Simulation summary

crystal	space group	case	method	remark	result	experimental value
ZnV2O6	Pm	-	r2SCAN	-	crystal density 3.76 g/cm^3; decomposition energy ΔE_d (compound minus competing phases) 38 meV/atom; cohesive energy per atom 5.39 eV/atom	ZnV2O6 (C2): density = 4350 kg/m³
KMnO8S2	C2/m, no. 12	-	r2SCAN+U	-	largest atomic magnetic moment 3.45 μ_B; magnetization 0.00 T; magnetic energy difference ΔE = E_other − E_FM (lowest-energy other order) -4 meV per magnetic atom	-
Li2O	Fm-3m	-3% biaxial strain in the (001) plane	GW (G0W0 from PBEsol)	-	theoretical E_gap 7.46 eV	unstrained Li2O (Fm-3m): band gap = 8.0 eV (single crystal)
MoSeTe	R3m, no. 160	strained +1.5% in shear between [1-100] and [0001]	PBE+D3(BJ)	-	ε(0) 17.9	-
θ-tantalum mononitride	-	-	r2SCAN	-	E_form -1.33 eV/atom	TaN (phase not stated): formation enthalpy = -252 kJ/mol (298 K)
KP2Rh2	I4/mmm, no. 139	-	r2SCAN	-	ρ_ph(300 K) along the best-conducting direction (r2SCAN) 13.56 uOhm cm; ratio of the largest to the smallest principal resistivity calculated with r2SCAN 20.79; phonon-limited resistivity at 77 K from the Ziman formula (r2SCAN) 2.38 uOhm cm; temperature coefficient of the phonon-limited resistivity at room temperature in r2SCAN 0.39 % per K; Drude momentum relaxation time at room temperature calculated with r²SCAN 20.0 fs; plasma energy ħω_p (r2SCAN) 3.51 eV	-
Nb3S6Sn	P-6m2, no. 187	-	r2SCAN	the magnetic order is undecided	largest atomic magnetic moment 0.46 μ_B; magnetization 0.06 T; magnitude of the spin polarisation P at the Fermi energy 34 %; magnetic energy difference ΔE = E_other − E_FM (lowest-energy other order) 2 meV per magnetic atom	-
Al2C2HfTa3	P3m1, no. 156	-	PET-OMat-S (machine-learned potential)	-	K_0 173 GPa	-
MoMnSi	Cmcm	double counting: fixed, kelvin: 600	PBEsol+DMFT at 600 K with a fixed double counting	-	percentage of magnetic-ion-derived states at the poorer edge of the DMFT gap E_g, reported as 0 if E_g is zero or set by a wide band 0.0 %; site-averaged persistent magnetic moment μ_Mn in DMFT 1.0 μ_B	-
CsK2P	Fm-3m, no. 225	-	PBEsol	-	Poisson's ratio (Hill) 0.283; v_L (polycrystal) 3.070 km s⁻¹; aggregate shear-wave velocity V_S 1.690 km s⁻¹; θ_D from elastic constants 175.5 K	-
half-Heusler GeHfPt	-	-	HSE06	-	theoretical E_gap 1.52 eV	-
IIrPo	C2/m, no. 12	-	r2SCAN+rVV10	-	magnetic moment per atom 0.00 μB per atom	-
BInPSb	P3m1, no. 156	-	PET-MAD-S 1.6 (machine-learned potential)	-	lowest Γ-point phonon frequency excluding acoustic modes (imaginary reported as negative) 67.33 cm-1	-
Li3B2Cl9	P-1	-	r2SCAN+rVV10	-	crystal density 2.00 g/cm^3; decomposition energy ΔE_d (compound minus competing phases) 26 meV/atom; cohesive energy per atom 3.65 eV/atom	-
NaNO2	P-421m	-	r2SCAN	-	theoretical E_gap 2.94 eV	NaNO2 (Imm2): optical gap = 3.14 eV (293.15 K, optical absorption edge)
SSeW	R3m, no. 160	two-dimensional crystal, 3-layer	LDA	-	cleavage energy 0.25 J m⁻²	-